First-principles data

Within r2SCAN+U+rVV10 shifted to the HSE06 gap, CrGe2Br6 (C2/m, no. 12) is found to have a zero-frequency electronic refractive index of 2.15, a high-frequency dielectric constant of 4.64, an index of refraction at 589 nm of 2.23, an optical birefringence (λ → ∞) of 0.119, a 589 nm birefringence of 0.141 and a threshold energy for direct absorption of 1 per micrometer of 3.60 eV. Within r2SCAN+U shifted to the HSE06 gap, TiV3P6O24 (R3, no. 146) is found to have a zero-frequency electronic refractive index of 2.05, a high-frequency dielectric constant of 4.22, an index of refraction at 589 nm of 2.50, an optical birefringence (λ → ∞) of 0.013, a 589 nm birefringence of 0.092 and a threshold energy for direct absorption of 1 per micrometer of 2.08 eV. Within r2SCAN shifted to the HSE06 gap, KYGe2O6 (C2/c) is found to have a zero-frequency electronic refractive index of 1.72, a high-frequency dielectric constant of 2.96, an index of refraction at 589 nm of 1.74, an optical birefringence (λ → ∞) of 0.036, a 589 nm birefringence of 0.038 and an Abbe's number of 52. CuP2O6 (C2/c) was studied in r2SCAN shifted to the HSE06 gap, where its zero-frequency electronic refractive index equals 1.61, its high-frequency dielectric constant equals 2.61, its index of refraction at 589 nm equals 1.63, its optical birefringence (λ → ∞) equals 0.086, its 589 nm birefringence equals 0.096 and its Abbe's number equals 60. Within r2SCAN+rVV10 shifted to the HSE06 gap, C23H28N2O5 (C2) is found to have a zero-frequency electronic refractive index of 1.66, a high-frequency dielectric constant of 2.77, an index of refraction at 589 nm of 1.69, an optical birefringence (λ → ∞) of 0.127, a 589 nm birefringence of 0.135 and an Abbe's number of 34. NpCeNa2Br8 (P-1, no. 2) was studied in r2SCAN+U shifted to the HSE06 gap, where its zero-frequency electronic refractive index equals 1.73, its high-frequency dielectric constant equals 3.00, its index of refraction at 589 nm equals 1.76, its optical birefringence (λ → ∞) equals 0.075, its 589 nm birefringence equals 0.087 and its Abbe's number equals 32. Within r2SCAN shifted to the HSE06 gap + spin-orbit coupling, Rb2YbI4 (I4/mmm) is found to have a zero-frequency electronic refractive index of 1.74, a high-frequency dielectric constant of 3.04, an index of refraction at 589 nm of 1.81, an optical birefringence (λ → ∞) of 0.035, a 589 nm birefringence of 0.070 and a threshold energy for direct absorption of 1 per micrometer of 2.57 eV. CsYP2Se7 (C2) was studied in r2SCAN+rVV10 shifted to the HSE06 gap, where its zero-frequency electronic refractive index equals 2.38, its high-frequency dielectric constant equals 5.67, its index of refraction at 589 nm equals 2.59, its optical birefringence (λ → ∞) equals 0.075, its 589 nm birefringence equals 0.152 and its threshold energy for direct absorption of 1 per micrometer equals 2.50 eV. N2H8VF5 (Pnma, no. 62) was studied in r2SCAN+U+rVV10 shifted to the HSE06 gap, where its zero-frequency electronic refractive index equals 1.49, its high-frequency dielectric constant equals 2.21, its index of refraction at 589 nm equals 1.50, its optical birefringence (λ → ∞) equals 0.027, its 589 nm birefringence equals 0.029 and its Abbe's number equals 77. Ba2CaWN4 (Pmmn) was studied in r2SCAN shifted to the HSE06 gap, where its zero-frequency electronic refractive index equals 2.31, its high-frequency dielectric constant equals 5.33, its index of refraction at 589 nm equals 2.43, its optical birefringence (λ → ∞) equals 0.029, its 589 nm birefringence equals 0.034 and its threshold energy for direct absorption of 1 per micrometer equals 3.22 eV. K3Y2UTe6 (C2/m) was studied in r2SCAN+rVV10 shifted to the HSE06 gap, where its zero-frequency electronic refractive index equals 2.45, its high-frequency dielectric constant equals 5.99, its index of refraction at 589 nm equals 2.39, its optical birefringence (λ → ∞) equals 0.214, its 589 nm birefringence equals 0.012 and its threshold energy for direct absorption of 1 per micrometer equals 1.41 eV. C8H10CuN4O6 (P-1, no. 2) was studied in r2SCAN+rVV10 shifted to the HSE06 gap, where its zero-frequency electronic refractive index equals 1.73, its high-frequency dielectric constant equals 3.00, its index of refraction at 589 nm equals 1.77, its optical birefringence (λ → ∞) equals 0.387, its 589 nm birefringence equals 0.436 and its Abbe's number equals 25. WSe2 (P-6m2) was studied in r2SCAN+rVV10 shifted to the HSE06 gap, where its zero-frequency electronic refractive index equals 3.38, its high-frequency dielectric constant equals 11.4, its index of refraction at 589 nm equals 4.22, its optical birefringence (λ → ∞) equals 0.686, its 589 nm birefringence equals 1.550 and its threshold energy for direct absorption of 1 per micrometer equals 1.96 eV. Experimentally, WSe2 (P63/mmc) has a refractive index of 4.5. Experimentally, WSe2 (layered, uniaxial, P63/mmc) has a size of the birefringence of 1.34 (at 1550 nm, optically negative, spectroscopic ellipsometry). Within r2SCAN+U shifted to the HSE06 gap, CrFe3Ca4O10 (P21/c, no. 14) is found to have a zero-frequency electronic refractive index of 2.02, a high-frequency dielectric constant of 4.09, an index of refraction at 589 nm of 2.09, an optical birefringence (λ → ∞) of 0.034, a 589 nm birefringence of 0.034 and an Abbe's number of 18. Within r2SCAN shifted to the HSE06 gap, Na6CrP4 (P63mc) is found to have a zero-frequency electronic refractive index of 3.07, a high-frequency dielectric constant of 9.43, an index of refraction at 589 nm of 2.38, an optical birefringence (λ → ∞) of 0.099, a 589 nm birefringence of 0.304 and a threshold energy for direct absorption of 1 per micrometer of 1.15 eV. Within r2SCAN+U shifted to the HSE06 gap, MoGa2NiO6 (C2/c, no. 15) is found to have a zero-frequency electronic refractive index of 2.09, a high-frequency dielectric constant of 4.38, an index of refraction at 589 nm of 2.20, an optical birefringence (λ → ∞) of 0.173, a 589 nm birefringence of 0.263 and a threshold energy for direct absorption of 1 per micrometer of 2.24 eV. Within r2SCAN+rVV10 shifted to the HSE06 gap, gray Se is found to have a zero-frequency electronic refractive index of 3.21, a high-frequency dielectric constant of 10.3, an index of refraction at 589 nm of 4.14, an optical birefringence (λ → ∞) of 0.621, a 589 nm birefringence of 1.095 and a threshold energy for direct absorption of 1 per micrometer of 1.73 eV. Measurements on it find a refractive index of 2.79 (trigonal, single crystal, at 1060 nm, least principal value), an electronic permittivity of 7.7 (trigonal, in the basal plane) and a size of the birefringence of 1.04 (trigonal). Within r2SCAN shifted to the HSE06 gap, Rb3GeF7 (R-3m, no. 166) is found to have a zero-frequency electronic refractive index of 1.41, a high-frequency dielectric constant of 1.99, an index of refraction at 589 nm of 1.42, an optical birefringence (λ → ∞) of 0.004, a 589 nm birefringence of 0.005 and an Abbe's number of 100. Within r2SCAN+rVV10 shifted to the HSE06 gap, Rb4OF2 (Pbam, no. 55) is found to have a zero-frequency electronic refractive index of 1.61, a high-frequency dielectric constant of 2.58, an index of refraction at 589 nm of 1.65, an optical birefringence (λ → ∞) of 0.004, a 589 nm birefringence of 0.001 and an Abbe's number of 17. Within r2SCAN+rVV10 shifted to the HSE06 gap, C7H4BrN (P21/c, no. 14) is found to have a zero-frequency electronic refractive index of 1.84, a high-frequency dielectric constant of 3.39, an index of refraction at 589 nm of 1.90, an optical birefringence (λ → ∞) of 0.413, a 589 nm birefringence of 0.466 and an Abbe's number of 20. Within r2SCAN shifted to the HSE06 gap, NpMg2Na3O6 (C2/m, no. 12) is found to have a zero-frequency electronic refractive index of 1.79, a high-frequency dielectric constant of 3.21, an index of refraction at 589 nm of 1.82, an optical birefringence (λ → ∞) of 0.072, a 589 nm birefringence of 0.079 and an Abbe's number of 38. C12H10CrO6 (P21, no. 4) was studied in r2SCAN+rVV10 shifted to the HSE06 gap, where its zero-frequency electronic refractive index equals 1.85, its high-frequency dielectric constant equals 3.42, its index of refraction at 589 nm equals 1.93, its optical birefringence (λ → ∞) equals 0.092, its 589 nm birefringence equals 0.168 and its Abbe's number equals 12. BaTmF5 (C2/c) was studied in r2SCAN shifted to the HSE06 gap, where its zero-frequency electronic refractive index equals 1.54, its high-frequency dielectric constant equals 2.38, its index of refraction at 589 nm equals 1.55, its optical birefringence (λ → ∞) equals 0.016, its 589 nm birefringence equals 0.016 and its Abbe's number equals 100. CrYF6 (Fm-3m, no. 225) was studied in r2SCAN+U shifted to the HSE06 gap, where its zero-frequency electronic refractive index equals 1.42, its high-frequency dielectric constant equals 2.02, its index of refraction at 589 nm equals 1.43, its Abbe's number equals 74, its threshold energy for direct absorption of 1 per micrometer equals 6.91 eV and its calculated E_onset − Eg equals 1.15 eV. PdNiNa2F8 (Cmmm, no. 65) was studied in r2SCAN+U shifted to the HSE06 gap, where its zero-frequency electronic refractive index equals 1.63, its high-frequency dielectric constant equals 2.65, its index of refraction at 589 nm equals 1.68, its optical birefringence (λ → ∞) equals 0.103, its 589 nm birefringence equals 0.117 and its threshold energy for direct absorption of 1 per micrometer equals 2.56 eV. Within r2SCAN+U shifted to the HSE06 gap, WCoGdNaO6 (P21, no. 4) is found to have a zero-frequency electronic refractive index of 2.14, a high-frequency dielectric constant of 4.59, an index of refraction at 589 nm of 2.21, an optical birefringence (λ → ∞) of 0.059, a 589 nm birefringence of 0.073 and an Abbe's number of 22. Within r2SCAN+U shifted to the HSE06 gap, V2Gd2O7 (P-1, no. 2) is found to have a zero-frequency electronic refractive index of 2.08, a high-frequency dielectric constant of 4.32, an index of refraction at 589 nm of 2.14, an optical birefringence (λ → ∞) of 0.099, a 589 nm birefringence of 0.128 and a threshold energy for direct absorption of 1 per micrometer of 2.77 eV. Within r2SCAN+rVV10 shifted to the HSE06 gap, C18H16CoN6O2S2 (P-1) is found to have a zero-frequency electronic refractive index of 1.80, a high-frequency dielectric constant of 3.24, an index of refraction at 589 nm of 1.84, an optical birefringence (λ → ∞) of 0.352, a 589 nm birefringence of 0.393 and an Abbe's number of 23. Within r2SCAN shifted to the HSE06 gap, PuAcBa2O6 (P21/c, no. 14) is found to have a zero-frequency electronic refractive index of 1.99, a high-frequency dielectric constant of 3.96, an index of refraction at 589 nm of 2.03, an optical birefringence (λ → ∞) of 0.018, a 589 nm birefringence of 0.019 and an Abbe's number of 33. Within r2SCAN+U shifted to the HSE06 gap, Ni2CoV3P6O24 (P1, no. 1) is found to have a zero-frequency electronic refractive index of 1.99, a high-frequency dielectric constant of 3.98, an index of refraction at 589 nm of 2.18, an optical birefringence (λ → ∞) of 0.023, a 589 nm birefringence of 0.045 and a threshold energy for direct absorption of 1 per micrometer of 1.40 eV. CsRb2At3 (P-3m1) was studied in r2SCAN shifted to the HSE06 gap + spin-orbit coupling, where its zero-frequency electronic refractive index equals 1.81, its high-frequency dielectric constant equals 3.27, its index of refraction at 589 nm equals 1.88, its optical birefringence (λ → ∞) equals 0.002, its 589 nm birefringence equals 0.003 and its Abbe's number equals 14. Within r2SCAN+rVV10 shifted to the HSE06 gap, C16H20CoO10 (P-1, no. 2) is found to have a zero-frequency electronic refractive index of 1.71, a high-frequency dielectric constant of 2.92, an index of refraction at 589 nm of 1.74, an optical birefringence (λ → ∞) of 0.378, a 589 nm birefringence of 0.418 and an Abbe's number of 32.